orthorhombic Co1 Pt1 W1 (space group Imm2), uniaxial strain ∥ [010]: -2% | PET-OMat-S (machine-learned potential) | volume: 13.9 A^3/atom
cubic Ga1 Hf1 Rh1 Ru1 (space group F-43m) | GGA-PBEsol | lowest zone-center optical phonon frequency (negative if imaginary): 173.6 cm^-1
orthorhombic Fe1 Rb2 Te2 (space group Ibam) | r²SCAN+rVV10 | me*[001]: 4.5 m_e
monoclinic Ba2 O21 Ta6 Te2 (space group C2/m), V_Ba migration, ion charge: 2, path: the easiest | r²SCAN on a learned potential's paths | Em: 2.79 eV
alpha-thorium silicate, temp. 300 K | r²SCAN | lattice thermal conductivity along the a axis: 14 W/(m K) | b-direction phonon thermal conductivity kph: 14 W/(m K) | κL,c: 18 W/(m K)
cubic lanthanum oxide (110)/tetragonal copper gallium sulfide (101) junction | r²SCAN+rVV10 with HSE06 band edges | hole barrier from the film into the substrate: -1.82 eV | electron barrier from the substrate into the film: 0.907 eV
tetragonal Ir2 Pu1 Si2 (space group P4/nmm) | r²SCAN | ΔHf: -1.01 eV atom⁻¹
monoclinic Mo1 Rh3 V1 (space group C2/c) | r²SCAN | orbital-resolved DOS at EF for V 3d (eV⁻¹ per V atom): 1.39 | orbital-resolved DOS at EF for Mo 4d (eV⁻¹ per Mo atom): 1.09 | orbital-resolved DOS at EF for Rh 4d (eV⁻¹ per Rh atom): 0.60
orthorhombic Br5 Cs2 Cu1 Hg1 (space group Cmc21) | r²SCAN+rVV10 | energy above hull (E_hull): 41 meV atom⁻¹ | atomization energy per atom: 2.70 eV atom⁻¹ | density: 4.85 g/cm³ | energy of formation including the spin-orbit interaction: -1.156 eV atom⁻¹
rhombohedral Ge3 S1 Se4 Y8 (space group R-3m) | r²SCAN | ε2^inter(3 eV): 7.7 | ε2^inter(5 eV): 6.8
monoclinic Fe1 S8 Ti4 (space group C2/m) | r²SCAN | volume: 18.0 A^3/atom; vs experimental value: volume 17.82 Å³/atom (diffraction)
orthorhombic strontium hydroxide (space group Pnma) | r²SCAN | position of the strongest infrared absorption band: 3585 cm^-1 | maximum IR mode intensity: 560 km/mol | total integrated IR intensity: 2125 km/mol | ωLO,max: 3784 cm^-1
orthorhombic Cs1 Er1 S4 Si1 (space group P212121) | r²SCAN and r²SCAN+rVV10 (remark: signs depend on the cell's orientation) | purely electronic Pockels coefficient r52: 0.16 pm/V | purely electronic Pockels coefficient r63: 0.13 pm/V | purely electronic Pockels coefficient r41: 0.16 pm/V
trigonal Hg1 I1 In1 Te1 (space group P3m1), biaxial ε∥ = -0.8%, (0001) plane | HSE06+D3 | calculated smallest valence-to-conduction band gap at the same k-point: 1.564 eV | hole eff. mass (directional harmonic avg.): 0.367 m_e | strain energy: 0.230 meV atom⁻¹ | average in-plane stress (tensile positive): -0.394 GPa
Hf2Pd3Cu4 (space group C2/m) | r²SCAN | volume-normalised absorption cross-section of a small spherical particle in water over 400–700 nm: 11 μm²/μm³ | volume-normalised absorption cross-section of a small spherical particle in water over 700–1350 nm: 5.7 μm²/μm³
fergusonite lanthanum niobate | r²SCAN | B/G: 2.63 | speed of longitudinal sound waves: 5.15 km s⁻¹ | S-wave velocity VS: 2.58 km s⁻¹ | average acoustic velocity: 2.90 km s⁻¹ | Debye temp.: 358 K | minimum lattice thermal conductivity: 0.99 W/(m K)